First-principles data

Pt4CuIn4 (P-6m2) by DFT (r2SCAN) => ΔE_f -0.49 eV per atom
Bi2 Sn2 Te5 (P-3m1, No. 164) by r2SCAN+rVV10 => ΔE_f -0.28 eV per atom
Br1 Cu1 La1 Nb2 O7 (P4/mmm, No. 123) by DFT (r2SCAN) => ΔE_f -2.64 eV per atom
C1 Ru3 Zr1 (Pm-3m, No. 221) by DFT (r2SCAN) => ΔE_f -0.37 eV per atom
Br6 Li1 Na1 V1 (C2, No. 5) by r2SCAN+U+rVV10 => ΔE_f -1.19 eV per atom
Hf2Au (I4/mmm) by SCAN => ΔE_f -0.57 eV per atom
Hg1 Se2 Tl2 (Cmc2_1, No. 36) by r2SCAN+rVV10 => ΔE_f -0.33 eV per atom
As1 Hf1 Rh5 (P4/mmm, No. 123) by DFT (r2SCAN) => ΔE_f -0.64 eV per atom
Ba5 La3 S8 (R-3m, No. 166) by DFT (r2SCAN) => ΔE_f -2.39 eV per atom
AgAuTe4 (P2/c) by DFT (LDA) => ΔE_f -0.07 eV per atom
LaPdIn2 (Fm-3m) by hybrid DFT (HSE06) (remark: doubtful: it includes the strain energy of another functional's geometry) => ΔE_f -0.59 eV per atom
Mn1 Nb3 O24 P6 (P1, No. 1) by r2SCAN+U => ΔE_f -2.64 eV per atom
Ag1 B1 Ba2 Pd6 (R-3m, No. 166) by DFT (r2SCAN) => ΔE_f -0.47 eV per atom
Al1 Fe1 Zn2 (I4/mmm, No. 139) by DFT (r2SCAN) => ΔE_f -0.08 eV per atom
Au1 Nb2 Ta1 (P4mm, No. 99) by DFT (r2SCAN) => ΔE_f -0.07 eV per atom
NiSO4 (Cmcm) by revPBE => ΔE_f -0.95 eV per atom [observed: formation enthalpy -213 kcal/mol (298 K, dissociation pressure)]
Co2 Fe1 Si1 (Fm-3m, No. 225) by vdW-DF-cx => ΔE_f -0.37 eV per atom [observed: formation enthalpy -154 kJ/mol (powder, 298 K, high-temperature direct synthesis calorimetry)]
YCuTe2 (P3m1) by DFT (r2SCAN) => ΔE_f -1.07 eV per atom
Al2 Fe3 Ga3 Li1 Pd1 (P4/nmm, No. 129) by DFT (PBEsol) => ΔE_f -0.38 eV per atom
MgZnY4Sc2N2 (I4/mmm) by vdW-DF-C09 => ΔE_f -1.00 eV per atom
C1 N1 Nb2 (P6_3/mmc, No. 194) by DFT (PBEsol) => ΔE_f -0.97 eV per atom
Cd2 Hg1 O3 (R-3m, No. 166) by SevenNet-0 (machine-learned potential) => ΔE_f -0.84 eV per atom
Na2CaThSe4 (P2/m) by r2SCAN+rVV10 => ΔE_f -1.89 eV per atom
Cu2 S1 Se3 V1 (Cm, No. 8) by HSE06+D3(BJ) (remark: doubtful: it includes the strain energy of another functional's geometry) => ΔE_f -0.38 eV per atom